Simulation summary

DFT-r2SCAN predicts that cubic Fe1 Sc1 Zn4 (F-43m, no. 216) has a calculated band gap of 0.00 eV. WC gives cubic ordered Mg0.25Cd0.75Se (P-43m, no. 215) a calculated band gap of 0.87 eV. DFT-HSE06 predicts that LiRa2RuO6 (Fm-3m) has a calculated band gap of 0.33 eV. rev-vdW-DF2 gives trigonal S6 Se4 Sn3 Ta2 (P3m1, no. 156) (pressurized to 0.5 GPa) a calculated band gap of 0.00 eV. HSEsol gives Sr3Mg2Al9 (Immm) a calculated band gap of 0.00 eV. r²SCAN+D4 predicts that SrCu2SiSSe3 (P1) has a calculated band gap of 1.45 eV. DFT-PBEsol predicts that Pb6SSe4Te (P3m1) has a calculated band gap of 0.25 eV. DFT-HSE06 predicts that Al4NPAs2 (Amm2) (on the lattice of Ga4NPAs2) has a calculated band gap of 0.00 eV. DFT-r2SCAN predicts that rhombohedral In1 Sb1 (R-3m, no. 166) has a calculated band gap of 0.00 eV. When In1 Sb1 (zincblende, F-43m) is measured, the band gap is 0.18 eV (298 K). GW (G0W0 from HSE06) predicts that trigonal Ge2 Se5 Sn4 Te1 (P3m1, no. 156) has a calculated band gap of 0.49 eV. DFT-r2SCAN gives orthorhombic ordered In0.2Ga0.8P0.6Sb0.4 (Imm2, no. 44) a calculated band gap of 0.34 eV. DFT-HSE06 predicts that rhombohedral Br12 N1 Y7 (R-3, no. 148) has a calculated band gap of 0.00 eV. DFT-HSE06 predicts that tetragonal Cl6 Cu1 H1 Rb2 (I4/mmm, no. 139) has a calculated band gap of 1.81 eV. DFT-HSE06 predicts that rhombohedral H1 I2 K1 (R-3m, no. 166) has a calculated band gap of 4.74 eV. DFT-r2SCAN gives cubic Al1 Cu1 (Pm-3m, no. 221) (+2.4% (001) biaxial strain) a calculated band gap of 0.00 eV. Measurements on unstrained Al1 Cu1 (C2/m) find a band gap of 0 eV (metallic, no gap). r²SCAN+rVV10 gives orthorhombic Ca1 Cu1 Te3 Y1 (Cmcm, no. 63) a calculated band gap of 0.76 eV. DFT-HSE06 predicts that cubic Ca3 Mo2 O12 Si3 (Ia-3d, no. 230) has a calculated band gap of 3.40 eV. r²SCAN+D3(BJ) predicts that NaLiZnS2 (P3m1) (on the lattice of NaLiZnSe2) has a calculated band gap of 2.03 eV. When unstrained NaLiZnS2 (alloy, P-3m1) is measured, the band gap is 3.41 eV (UV-Vis transmission). DFT-r2SCAN predicts that cubic double perovskite Sr2GaTaO6 has a calculated band gap of 4.51 eV. DFT-HSE06 predicts that monoclinic Co1 Nb10 Rh1 (C2/m, no. 12) (-3% (100) biaxial strain) has a calculated band gap of 0.00 eV. DFT-r2SCAN predicts that cubic C6 Cr22 W1 (Fm-3m, no. 225) has a calculated band gap of 0.00 eV. DFT-HSE06 gives Ba4CaTiNb2O12 (P63mc) a calculated band gap of 4.13 eV. DFT-HSE06 predicts that Li2PaRuO6 (R-3) has a calculated band gap of 2.35 eV. DFT-HSE06 predicts that rhombohedral ordered In0.5Al0.5N (R3m, no. 160) (+3% (10-10) biaxial strain) has a calculated band gap of 1.54 eV. Experiment gives In0.5Al0.5N (alloy, wurtzite, P63mc) an optical gap of 2.56 eV (film, sputtered on sapphire, degenerate n-type 10^20-10^21 cm-3, Burstein-Moss shifted).